First-principles data

[HSE06] Mg(N3)2·6H2O [Fmmm]: calculated band gap = 6.0 eV
[r²SCANh] CdTe2 [Pa-3]: calculated band gap = 1.2 eV; vs lab value: CdTe2 (Pa-3): band gap = 1.08 eV (film, indirect gap)
[r2SCAN] Y2Zn15Ga2 [R-3m]: free-carrier plasma energy without interband screening = 4.54 eV, minimum unscreened plasma energy over polarizations = 4.30 eV, lowest volume plasmon energy E_p = 12.96 eV, solar absorptance of an opaque sample = 34 %, T_vis of a 10 nm film = 11 %, bandwidth of hyperbolic dispersion = 0.00 eV
[PBEsol] Zn2Mg3S4Se [R3m]: electron effective mass = 0.20 m_0
[HSE06+SOC] Ta2Rh2GaSb [I-42d], mobile electrons: max. power factor/τ (T = 300 K) = 7.1 ×10¹⁰ W/(m K² s), max. power factor/τ (T = 600 K) = 18 ×10¹⁰ W/(m K² s), max. power factor/τ (T = 900 K) = 29 ×10¹⁰ W/(m K² s)
[r2SCAN] NaLaAlSbO6 [R3]: net magnetic moment μ = 0.0 μ_B/atom
[r²SCAN+rVV10] YScO3 (110) with a hexagonal La (0001) overlayer: d_min (film–substrate) = 2.27 Å, interface dipole barrier = 1.97 eV
[r²SCAN+rVV10] FeN2Se2 [C2/m]: λ_dip (reflectance) = 540 nm, R_min at the reflectivity dip = 26 %
[HSE06] Ta7Pt [I4/mmm], uniaxial strain ∥ [100]: -0.5%: lowest q = 0 optical phonon frequency ν_opt (minus sign if imaginary) = 98.23 cm-1
[r2SCAN] L21 ScNi2Ga: 4p-projected electron count per Ga site in the occupied bands = 2.8, occupied Ga 4p band center relative to the Fermi level = -3.29 eV
[r2SCAN] La2Rh4PtB4 [Fmmm]: ε_2 at 3 eV excluding the intraband (Drude) term = 11, ε_2 at 5 eV excluding the intraband (Drude) term = 9.5
[r2SCAN] Ca6RhAu5 [Immm]: real part of the dielectric function at 633 nm = -10, ε_2 at 633 nm = 10
[HSE06] Al2O3 [C2/m]: calculated electronic band gap E_g with SOC included = 5.93 eV; vs lab value: Al2O3 (α, R-3c): band gap = 8.7 eV (single crystal)
[PBEsol+DMFT] Co2Ni2Ru3 [Cm]: largest screened d-shell local moment in the paramagnetic phase = 0.609 Bohr magnetons, maximum equal-time d-shell moment = 1.599 Bohr magnetons, quasi-particle mass in units of the bare band mass = 1.720
[r²SCAN+U] NiHfF6 [Fm-3m]: D_calc = 4.58 g cm⁻³
[HSE06+SOC] BaScSe2F [P4/mmm]: 900 K thermoelectric power (TEP) without doping = -144 μV/K
[r2SCAN] ZrTa(PO4)3 [R3c] (remark: signs depend on the cell's orientation): piezoelectric coefficient e15 = -0.01 C/m2, piezoelectric coefficient e22 = 0.04 C/m2, piezoelectric coefficient e31 = 0.11 C/m2, piezoelectric coefficient e33 = 0.02 C/m2
[r2SCAN] Na5WO4N [Cmc2_1]: elastic stiffness C11 = 130 GPa, elastic stiffness C12 = 47.1 GPa, elastic stiffness C13 = 23.2 GPa, elastic stiffness C22 = 104 GPa, elastic stiffness C23 = 40.1 GPa, elastic stiffness C33 = 122 GPa
[r²SCAN+SOC] WMo2Fe [Cmm2]: Fe orbital magnetic moment (spin quantization axis along b) = 0.090 Bohr magnetons, W orbital magnetic moment (spin quantization axis along c) = 0.010 Bohr magnetons
[r²SCAN+rVV10 shifted to the HSE06 gap] CsRb4CuO2Se [P4/mmm]: n_o(589 nm) = 1.84, n_c(589 nm) = 1.89
[r²SCAN+rVV10] CsTlIn2Br8 [I-4]: E above hull = 43 meV/atom, cohesion energy = 2.86 eV per atom, D_calc = 4.48 g cm⁻³, ΔE_f with SOC = -1.150 eV per atom
[r²SCAN+U shifted to the HSE06 gap] Li5WO5 [C2/m]: long-wavelength refractive index = 2.00, high-frequency dielectric constant ε_∞ = 4.01, refractive index at a wavelength of 589 nm = 2.10, double refraction at long wavelengths = 0.132, double refraction for 589 nm light = 0.287, direct absorption onset at α = 1 μm⁻¹ = 1.87 eV
[r²SCAN+rVV10] Tl3Ca2TaS6 [C2/m]: shortest Ta–S bond length = 2.46 Å, shortest Ca–S bond length = 2.79 Å, shortest Tl–S bond length = 3.08 Å
[r²SCAN+SOC] GeSi2As3 [C2/m]: VB spin splitting = 0.00 meV, spin-splitting parameter α of the valence band = 0.00 eV Å, spin splitting of the conduction band = 0.00 meV, spin-splitting parameter α of the conduction band = 0.00 eV Å